Computed values

InGaN2 in P-4m2
functional: PET-MAD-S 1.6 (machine-learned potential)
V/N: 13.4 A^3/atom

rock-salt LaSe in Fm-3m
functional: GGA-PBEsol
V/N: 27.3 A^3/atom
experiment: volume 27.82 Å³/atom (diffraction)

SrRh₄Ge₆ in P-6m2, no. 187
functional: GGA-PBEsol
V/N: 16.5 A^3/atom

SrMnFe3As3 in P4/nmm
functional: GGA-PBE
V/N: 16.7 A^3/atom

alluaudite-type Na₃In₂(PO₄)₃
functional: r²SCAN
V/N: 12.0 A^3/atom

PdTe in R3m
functional: r²SCAN
V/N: 22.7 A^3/atom
experiment: PdTe (P63/mmc): volume 21.17 Å³/atom (diffraction)

shandite Ni₃Sn₂S₂, (0001)-plane biaxial strain: +0.75%
functional: LDA
V/N: 15.5 A^3/atom
experiment: unstrained Ni3Sn2S2 (R-3m): volume 16.19 Å³/atom (diffraction)

YNiGa2 in Cmcm
functional: r²SCAN
V/N: 17.1 A^3/atom
experiment: volume 17.18 Å³/atom (diffraction)